DFT (r2SCAN) predicts that tetragonal Ag6InZn (P4/mmm) has an enthalpy of formation of -0.02 eV/atom.
DFT (r2SCAN) predicts that Mg7O6F2 (P-3m1) has an enthalpy of formation of -3.12 eV/atom.
DFT (r2SCAN) gives hexagonal ordered Mn5Ge1.5Si1.5 (P-62m) an enthalpy of formation of -0.27 eV/atom.
hybrid DFT (HSE06) gives trigonal ordered Ge1.75Si0.25C (P3m1) (remark: doubtful: it includes the strain energy of another functional's geometry) an enthalpy of formation of 0.62 eV/atom.
DFT (r2SCAN) predicts that tetragonal CaNH (calcium imide) (I4mm) has an enthalpy of formation of -0.88 eV/atom.
As measured, KN3 (I4/mcm) has a formation enthalpy of -0.33 kcal/mol, or -0.00358 eV/atom. revPBE predicts that tetragonal potassium azide has an enthalpy of formation of -0.02 eV/atom.
DFT (r2SCAN) predicts that CaPd2O5 (P-1) has an enthalpy of formation of -1.25 eV/atom.
hybrid DFT (HSE06) gives Mg3AsN (I4/mcm) an enthalpy of formation of -0.81 eV/atom.
DFT (r2SCAN) predicts that monoclinic N20Na5Ta12 (C2/m) has an enthalpy of formation of -1.11 eV/atom.
DFT (r2SCAN) predicts that cubic Cu2HfMg (Fm-3m) has an enthalpy of formation of -0.14 eV/atom.
DFT (r2SCAN) gives orthorhombic AuCu2Pt2 (Cmmm) an enthalpy of formation of -0.04 eV/atom.
DFT (r2SCAN) gives tetragonal AgCaFS (P4/nmm) an enthalpy of formation of -2.21 eV/atom.
r2SCAN+rVV10 predicts that monoclinic C8H4Cl2S8 (C2/m) has an enthalpy of formation of 0.11 eV/atom.
DFT (r2SCAN) gives monoclinic Ca2PdSi (P2_1/m) an enthalpy of formation of -0.67 eV/atom.
WC gives tetragonal ordered ZnS0.25Se0.5Te0.25 (I-42m) (remark: doubtful: it includes the strain energy of another functional's geometry) an enthalpy of formation of -0.63 eV/atom.
DFT (r2SCAN) predicts that Mg5Ag4Zn (P4/mmm) has an enthalpy of formation of -0.18 eV/atom.
vdW-DF gives tetragonal Al2BLaOs2 (P4/mmm) an enthalpy of formation of -0.58 eV/atom.
DFT (r2SCAN) predicts that a random solid solution of ZrxY1−xIrSi (x = 0.5) (Pnma) has an enthalpy of formation of -1.15 eV/atom.
Measurements on Cu2GeSe3 (Cc) find a formation enthalpy of -173.9 kJ/mol (powder, 298 K, EMF with a solid Cu+ electrolyte). DFT (PBEsol) predicts that monoclinic Cu2GeSe3 (copper germanium selenide) (Cm) has an enthalpy of formation of -0.17 eV/atom.
DFT (r2SCAN) predicts that Mn5GaS8 (F-43m) has an enthalpy of formation of -0.93 eV/atom.
DFT (r2SCAN) predicts that Fr2RbF3 (Immm) has an enthalpy of formation of -2.79 eV/atom.
N12 predicts that orthorhombic AgNaSe (Cmme) has an enthalpy of formation of -0.48 eV/atom.
DFT (r2SCAN) gives LiScSe2 (R-3m) an enthalpy of formation of -1.83 eV/atom.
DFT (r2SCAN) predicts that YCrO3 (Pnma) has an enthalpy of formation of -3.21 eV/atom.
DFT (r2SCAN) gives tetragonal Al2Cu4Pa (I4/mmm) an enthalpy of formation of -0.24 eV/atom.
hybrid DFT (HSE06) gives Na6MgBr8 (Fm-3m) an enthalpy of formation of -1.71 eV/atom.
r2SCAN+rVV10 predicts that triclinic N8Zr7 (P-1) has an enthalpy of formation of -1.96 eV/atom.
DFT (r2SCAN) predicts that Ta3W2Sb2 (I4/mmm) has an enthalpy of formation of -0.07 eV/atom.
DFT (r2SCAN) gives tetragonal Co2Mn3 (I4/mmm) an enthalpy of formation of -0.17 eV/atom.
DFT (PBEsol) gives orthorhombic AlGePtSc (Cmcm) an enthalpy of formation of -0.88 eV/atom.
DFT (r2SCAN) predicts that monoclinic BGa2InSb4 (Pm) has an enthalpy of formation of 0.06 eV/atom.
HSE06+D3(BJ) gives ZrMoS2Te2 (P3m1) (remark: doubtful: it includes the strain energy of another functional's geometry) an enthalpy of formation of -0.86 eV/atom.